Calculated properties

* Sr2Pd3Ge4Si (P-4m2): r2SCAN computed E_g 0.00 eV
* Fe5Al6 (I4/mmm): r2SCAN V/N 12.3 Å^3/atom
* indium arsenate (I4_1/amd): r2SCAN + spin-orbit coupling valence-band spin splitting 0.00 meV, valence-band spin-splitting coefficient α 0.00 eV Å, conduction-electron spin splitting 0.00 meV, conduction band spin splitting parameter α_c 0.00 eV Å
* Cu3Cr(PO4)4 (Pm): r2SCAN+U closest P–O contact distance 1.50 Å, closest Cu–O contact distance 1.83 Å, closest Cr–O contact distance 1.89 Å
* Tm2Ni2Sn (P4/mbm): r2SCAN V/N 18.8 Å^3/atom
* BaSrSn2Bi (Imm2): r2SCAN+rVV10 average interband dielectric loss factor ε″ over the 800–2500 nm band 12
* MgNi4O5(O2)2 (P2/c): r2SCAN+U shortest O–O distance 1.32 Å, closest Ni–O contact distance 1.83 Å, closest Mg–O contact distance 2.09 Å
* aluminum arsenate (P2/c): PBEsol V/N 8.9 Å^3/atom; vs measured: AlAsO4 (P3121): volume = 13.68 Å³/atom (diffraction)